Simulation summary

When BaCaZnAs2 [Cmc21] is calculated with r2SCAN+rVV10, the pressure coefficient of the band gap dE_g/dP is -41.5 meV/GPa, the computed volumetric deformation potential of the energy gap is 2.00 eV, the computed a_V (lowest direct gap) is 2.03 eV and the bulk modulus (K) is 48.2 GPa.
When CaLaNS [R3m, rhombohedral] is calculated with DFT-r2SCAN, the pressure coefficient of the band gap dE_g/dP is -24.4 meV/GPa, the computed volumetric deformation potential of the energy gap is 2.05 eV, the computed a_V (lowest direct gap) is 2.03 eV and the bulk modulus (K) is 84.2 GPa.
We ran DFT-r2SCAN on MgGeN2 [I-42d] and found that its pressure coefficient of the band gap dE_g/dP is 42.9 meV/GPa, its computed volumetric deformation potential of the energy gap is -7.01 eV, its computed a_V (lowest direct gap) is -7.01 eV and its bulk modulus (K) is 163 GPa.
When C2H6CsF2Ga [C2/c, monoclinic] is calculated with r2SCAN+rVV10, the pressure coefficient of the band gap dE_g/dP is 241 meV/GPa, the computed volumetric deformation potential of the energy gap is -2.50 eV, the computed a_V (lowest direct gap) is -2.50 eV and the bulk modulus (K) is 10.4 GPa.
When CaHfV2O8 [I-4m2, tetragonal] is calculated with DFT-r2SCAN, the pressure coefficient of the band gap dE_g/dP is 5.2 meV/GPa, the computed volumetric deformation potential of the energy gap is -0.78 eV, the computed a_V (lowest direct gap) is -0.77 eV and the bulk modulus (K) is 150 GPa.
When Ga2Te2Se [Cc] is calculated with r2SCAN+rVV10, the pressure coefficient of the band gap dE_g/dP is 18.0 meV/GPa, the computed volumetric deformation potential of the energy gap is -0.51 eV, the computed a_V (lowest direct gap) is -0.39 eV and the bulk modulus (K) is 28.2 GPa. As measured, Ga2Te2Se (defect zincblende, periodic 2D vacancy structures, F-43m) has a bulk modulus of 45 GPa (powder, 300 K, high-pressure X-ray diffraction in diamond anvil cell).
We ran DFT-r2SCAN on Y3ScS6 [P21/m, monoclinic] and found that its pressure coefficient of the band gap dE_g/dP is -33.2 meV/GPa, its computed volumetric deformation potential of the energy gap is 2.66 eV, its computed a_V (lowest direct gap) is 2.66 eV and its bulk modulus (K) is 80.1 GPa.
When C7H5BrN2 [P21/c, monoclinic] is calculated with r2SCAN+rVV10, the pressure coefficient of the band gap dE_g/dP is -119 meV/GPa, the computed volumetric deformation potential of the energy gap is 1.34 eV, the computed a_V (lowest direct gap) is 1.29 eV and the bulk modulus (K) is 11.3 GPa.